Computed values

Hg2GeSiAs4 (space group I-4) by DFT-PBEsol => ΔEf 0.01 eV/atom
Ba2Ge2Sr (space group P4/mbm) by DFT-r2SCAN => ΔEf -0.60 eV/atom
Hg5ZnSTe5 (space group P3m1) by DFT (LDA) => ΔEf -0.18 eV/atom
AgF4Sr (space group I4/mcm) by DFT-r2SCAN => ΔEf -2.81 eV/atom
CTa2Zn (space group R-3m) by DFT (LDA) => ΔEf -0.42 eV/atom
scheelite-type CaMoO4 by DFT-HSE06 => ΔEf -2.55 eV/atom [experiment: formation enthalpy -1546 kJ/mol (298 K, Kubaschewski's thermochemical tables)]
hexagonal Bi2Ge2Te5 (space group P-3m1) by vdW-DF3-opt2 => ΔEf -0.14 eV/atom [experiment: formation enthalpy -210 kJ/mol, or -0.2418 eV/atom (powder, 298 K, EMF of concentration cells)]
Ba4Ga5LiSe12 (space group P-421c) by BLYP => ΔEf -1.27 eV/atom